Calculated properties

- CuAgSe4O10 (P-1): r²SCAN+D3(BJ) hole conductivity effective mass (directional harmonic mean) 2.591 m_0, largest local magnetic moment (spin contribution) 0.610 μ_B, alloy formation enthalpy from the C2/c parent compounds AgSe2O5 and CuSe2O5 0.995 meV per atom
- Rb2ZnAsH (P2_1/m), Ga on the Zn site, on 1 of 6 sublattice sites: r²SCAN net magnetic moment of the simulation cell (spin only) 1 μ_B, largest local magnetic moment (spin contribution) 0.045 μ_B
- CsKTeSe (P3m1), under uniaxial strain of -1.2% in the [11-20] direction: SCAN CBM effective mass 0.37 m_0
- SrAl2SiO3N2 (P2_12_12_1): r²SCAN elastic modulus c11 219 GPa, elastic modulus c12 86.8 GPa, elastic modulus c13 65.2 GPa, elastic modulus c22 257 GPa, elastic modulus c23 95.0 GPa, elastic modulus c33 183 GPa
- indium monofluoride (InF) (Pbcm): r²SCAN+rVV10 ΔH_f -1.86 eV/atom
- Fe3Pt (P2/m): BEEF-vdW density of states N(E) averaged over approximately E_F ± 0.2 eV 0.731 states/eV per atom, Fermi velocity averaged over the Fermi surface 3.641 10⁵ m/s, spin polarization P close to the Fermi level -60.64 %, largest local magnetic moment (spin contribution) 2.792 μ_B [lab value: Fe3Pt (ordered fcc, Pm-3m): ordered moment = 2.7 μB (for Fe)]
- KGaH4 (Pnma), interstitial Li, in equilibrium with the phases into which the crystal would decompose: r²SCAN with HSE06 band edges (remark: further charges may be stable) formation energy (charge +1, Fermi level at VBM) -2.92 eV
- Co6Cu2AgAl6 (Fmmm): r²SCAN theoretical energy gap 0.00 eV
- Sc2FeGeC (P4/mmm): r²SCAN bare intraband plasma frequency ħω_p 2.85 eV, lowest bulk plasmon energy 15.92 eV, percentage of solar radiation absorbed by an opaque slab 49 %, visible light transmission (VLT) through a 10 nm film 30 %, interband ε_2 averaged over 800–2500 nm 29
- Ba3Pd8Ag (R3m): r²SCAN N_5d(E_F) of Ba in states/(eV·Ba atom) 0.17, N_4d(E_F) of Pd in states/(eV·Pd atom) 0.58, N_4d(E_F) of Ag in states/(eV·Ag atom) 0.013
- cubic HfN(100)/hexagonal AlN(10-10) interface: r²SCAN+rVV10 (remark: this method failed a lab check: work of separation) work of separation 1.94 J m⁻²
- Zr8Co2Rh (C2/m): r²SCAN interband ε_2 averaged over 800–2500 nm 48
- BSi2As (I-42d): MS2 (remark: doubtful: it includes the strain energy of another functional's geometry) ΔH_f -0.07 eV/atom
- Pd12Pt3In (P4/mmm): r²SCAN electric field gradient V_zz at In -1.06 ×10²¹ V/m², EFG asymmetry parameter η at the In site 0.00, modulus of the indium nuclear quadrupole coupling e²Qq/h 19.8 MHz, highest zero-field quadrupole resonance frequency of the In nuclei 3.30 MHz
- monolayer MoxW1−xSe2 (x = 0.75) stacked on monolayer MoSeTe: r²SCAN+rVV10 with HSE06 band edges CBO (Mo0.75W0.25Se2 − MoSeTe) -0.292 eV
- Sr2Al2SiO7 (P2_1): r²SCAN (remark: signs depend on the cell's orientation) ionic part of the EO coefficient r43 -0.18 pm/V, ionic part of the EO coefficient r12 0.15 pm/V, ionic part of the EO coefficient r41 -0.11 pm/V, ionic part of the EO coefficient r22 0.00 pm/V, ionic part of the EO coefficient r32 0.19 pm/V, ionic part of the EO coefficient r52 -0.03 pm/V
- Y2AuAg3 (P4mm): r²SCAN mean atomic volume 21.1 Å^3/atom
- β-silver iodide (P6_3mc): HSE06 theoretical minimum direct band gap 2.53 eV, theoretical band gap with SOC 2.25 eV, theoretical min. direct gap (incl. SOC) 2.25 eV [lab value: band gap = 2.8 eV, band gap = 2.8 eV (wurtzite, 300 K)]
- Sc2SnTe5 (Cm), no spin: r²SCAN+rVV10 theoretical energy gap 0.00 eV
- L-LiTa3O8: r²SCAN electron polaron coupling constant α 3.61, stabilisation energy of the electron polaron 309 meV, average LO phonon energy 81 meV
- Ca2AuBi (Fm-3m), ε_biax = -2.25% in the (001) plane, all other strains zero: SOGGA (remark: without LO-TO splitting) highest-frequency Γ mode without LO–TO splitting 194 cm-1
- Na2CaZrSi2O7F2 (P2_1/c), La on the Ca site: r²SCAN with HSE06 band edges (remark: further charges may be stable) full width at half maximum of the emission band at 300 K for hole capture at charge 0 0.81 eV
- Ba2MoO3F4 (Cc): r²SCAN c-axis hole mass m_h,c 4.9 m_0, m_h* normal to the bc plane 37 m_0
- SrCaBi4 (Pm): r²SCAN+rVV10 theoretical energy gap 0.00 eV